First-principles data

formula	space group	system	theory	remark	result	experimental value
CeRb3Br6	P21/c, #14	-	r2SCAN+U	-	magnetisation 0.028 T	-
VTaO4	P2/c, #13	-	r2SCAN+U	-	rms displacement at 298 K (Ta, a) 0.058 Å; rms displacement at 298 K (Ta, b) 0.055 Å; rms displacement at 298 K (Ta, c) 0.054 Å; rms displacement at 298 K (V, a) 0.059 Å; rms displacement at 298 K (V, b) 0.061 Å; rms displacement at 298 K (V, c) 0.057 Å	-
Al6Au3Y2	P-62m, #189	-	r2SCAN	-	bulk modulus 100 GPa	-
NdGa2Sb	P4/mmm	-	r2SCAN	-	formation energy -0.56 eV/atom	-
Ga3Al2P2Bi3	R3m	-	r2SCAN	-	formation energy -0.16 eV/atom	-
Y3Au2In	P4/mmm	-2% biaxial strain in the (100) plane	HSE06	without LO-TO splitting	highest zone-center phonon 174 cm-1	-
GeSb2Te4	I-4m2, #119	-	rev-vdW-DF2	-	volume 31.8 Å³/atom	-
RhCo5Ti6	Immm, #71	-	r2SCAN	-	log moment slope with log volume 2.00; hydrostatic bulk modulus 168 GPa	-
Y6PtI10	P-1	-	r2SCAN+rVV10	-	hole mass (at 15° from b) 0.83 m_e; hole mass (at 24° from the normal to the bc plane) 2.0 m_e; hole mass (at 6° from the normal to the ab plane) 8.8 m_e	-
La2SrTe4	I-42d, #122	at T = 300 K	r2SCAN+rVV10	-	frequency below which heat is carried (50%) 42 cm-1; frequency below which heat is carried (90%) 108 cm-1	-
Sn2Cu2Mg2La	R-3m, #166	-	r2SCAN	-	formation energy -0.39 eV/atom	-
ZrSnB2O6	R-3, #148	-	r2SCANh, of the electrons alone, at long wavelengths	-	birefringence 0.083; refractive index 2.018	-
R-3 In6WO12(0001) on Cmce KO(111)	-	-	r2SCAN+rVV10	-	work of separation 0.475 J/m²; shortest distance across 2.64 Å; interface dipole 2.11 eV	-
AlCo2Mn	P4/mmm, #123	neutral vacant Al site, 32-atom supercell, referenced to the pure elements	r2SCAN	-	formation energy 4.09 eV	-
NiScAs	F-43m, #216	-	r2SCAN with the gap of HSE06, with independent particles	-	film's extinction coefficient k at 365 nm 2.18; film's refractive index n at 365 nm 3.53	-
La2Li2Sb2S	I4/mmm, #139	-	r2SCAN+rVV10	-	energy above hull 77 meV/atom; cohesive energy 4.35 eV/atom; density 4.99 g/cm³; formation energy with spin-orbit coupling -1.442 eV/atom	-
Ti2Hf	P6/mmm, #191	-	r2SCAN	-	formation energy -0.02 eV/atom	-
Gd2AsO2	I4/mmm, #139	-	SevenNet-l3i5 (machine-learned potential)	-	formation energy -2.64 eV/atom	-
BaAu2SiSeS3	P1	-	r2SCAN+rVV10	-	elastic constant (C45) -0.5 GPa; elastic constant (C46) -0.2 GPa; elastic constant (C56) 2.5 GPa	-
scheelite-type VGdO4	-	at T = 300 K	r2SCAN	-	lattice thermal conductivity (a) 6.7 W/(m K); lattice thermal conductivity (b) 6.7 W/(m K); lattice thermal conductivity (c) 5.3 W/(m K)	VGdO4 (I41/amd): thermal conductivity = 8.5 W/(m K) (in the basal plane, 295 K, quasi-one-dimensional flash method), thermal conductivity = 12.3 W/(m K) (along c, 300 K, steady-state longitudinal heat flow)
amorphous Sn45In38Zn17 oxide	-	-	r2SCAN	a learned potential made the glass	static dielectric constant 15.4	-
Ca2LiIBr2ClF	P21/m, #11	-	HSE06	-	theoretical band gap 4.49 eV	-
Mo(110) on a Sn-terminated Ti2SnC(0001) (211 MAX type) substrate	-	-	r2SCAN+rVV10	-	work of separation 3.48 J/m²; work of adhesion (at most twice the metal's surface energy) 3.48 J/m²; contact angle 88.1 degrees; spacing 2.38 Å	-
Sr3AlN3	P21/c	-	r2SCAN+SOC	-	valence spin splitting 0.00 meV; valence spin splitting coefficient α 0.00 eV Å; conduction spin splitting 0.00 meV; conduction spin splitting coefficient α 0.00 eV Å	-
Rh3PdPt2O6	C2/m	-	mBEEF	doubtful: it includes the strain energy of another functional's geometry	energy of mixing from RhPdO2 and RhPtO2 in the R-3m structure 2.950 meV/atom	-
ordered Sn0.5Ge0.5S	Pmc21, #26	at T = 600 K	r2SCAN+rVV10	-	cubic forces at classical thermal displacements percent of harmonic 29; four phonon percent of heat carrying phonons scattering 17; tunnelling percent of conductivity 13	-
La2NiSb	Pnma	(100) surface, ending in Sb over La and Ni	r2SCAN+rVV10	-	tensile surface stress averaged over directions 0.6 N/m	-
Ba3Al2Si2	Immm	neutral Si vacancy, Si-rich	r2SCAN	-	unrelaxed formation energy 2.38 eV	-
Y2Pt2Si3	Cmcm	-	r2SCAN	-	elastic constant (C11) 216 GPa; elastic constant (C12) 79.7 GPa; elastic constant (C13) 91.5 GPa; elastic constant (C22) 268 GPa; elastic constant (C23) 83.6 GPa; elastic constant (C33) 287 GPa	-
MgAl2O4 spinel	Fd-3m	-	r2SCAN+D3(BJ)-ATM	-	volume 9.4 Å³/atom	volume = 9.42 Å³/atom (diffraction)
ZrAlSbO6	P42nm, #102	-	HSE06	-	electronic permittivity 3.86; refractive index 1.96; birefringence 0.108; reflectance below the gap 0.106; electronic polarisability 11.6 Å³ per formula unit	-
Cu(001) on ZnTiO3(10−14) (ilmenite structure)	-	-	r2SCAN+rVV10 with HSE06 band edges	-	electron barrier 1.63 eV	-